DFT results

| formula | symmetry | theory | result | lab value |
|---|---|---|---|---|
| Pd-Mg-Zn compound Pd10MgZn | C2/m | MACE-MPA-0 (machine-learned potential) | lowest optical phonon frequency at Γ (imaginary shown as negative) 82.10 cm-1 | - |
| monoclinic samaria | - | r2SCAN meta-GGA | bulk modulus B_0 143 GPa | bulk modulus = 125 GPa (polycrystal, fit of published Young's and shear moduli to zero porosity and 0 degC) |
| lanthanum zinc oxide (La2ZnO4) | Pnma | HSE06 hybrid DFT | electronic contribution to the dielectric constant 3.57; refractive index n 1.89; birefringence 0.029; sub-gap reflectivity R 0.095; clamped-ion polarisability 13.3 Å³ per formula unit | - |
| C8H16N2O8S2 | P21/c | r2SCAN+rVV10 | minimum H–O interatomic distance 1.02 angstrom; minimum H–N interatomic distance 1.06 angstrom; minimum C–H interatomic distance 1.09 angstrom; minimum C–N interatomic distance 1.34 angstrom; minimum O–S interatomic distance 1.45 angstrom | - |
| cesium potassium iron chloride (CsKFe2Cl8) | C2/m | r2SCAN+U+rVV10 | electron DOS mass m_de 17 mₑ; N_C (300 K) 1.8e+21 cm^-3; energy difference from the first conduction band to the next with the same spin 0.00 eV; hole eff. mass 3.9 mₑ; m_dh* 4.6 mₑ; VB effective density of states at 300 K 2.5e+20 cm^-3 | - |
| orthorhombic calcium bromide | - | PBE+D3 | unit cell dimension a 6.475 angstrom; unit-cell parameter b 6.888 angstrom; length of lattice vector c 4.300 angstrom | a = 6.584, b = 6.871, c = 4.342 Å (diffraction, on the paper's own axes) |
| TaPtGe | P21/m | PET-OMat-S (machine-learned potential) | formation enthalpy -0.39 eV atom⁻¹ | - |
| Co2Ti3V(PO4)6 | P1 | r2SCAN+U | VB1–VB2 splitting in the spin channel of the VBM 0.55 eV; absolute VBM↑–VBM↓ separation 2.38 eV | - |
| barium calcium iodide (BaCaI4) | P2/m | HSE06 hybrid DFT | theoretical band gap 4.21 eV | - |
| Mo-Cr compound Mo3Cr2 | P4/mmm | OFR2 | mean density of states in a window of roughly ±0.2 eV centred on E_F 0.599 states/eV per atom | - |
| Al4PAsSb2 | R3m | PET-OMAD-S (machine-learned potential) | lowest optical phonon frequency at Γ (imaginary shown as negative) 43.29 cm-1 | - |
| nickel gallium sulfide (Ni2GaS3) | Cc | HSE06 hybrid DFT | electronic contribution to the dielectric constant 9.89; refractive index n 3.14; birefringence 0.806; sub-gap reflectivity R 0.268; clamped-ion polarisability 19.0 Å³ per formula unit | - |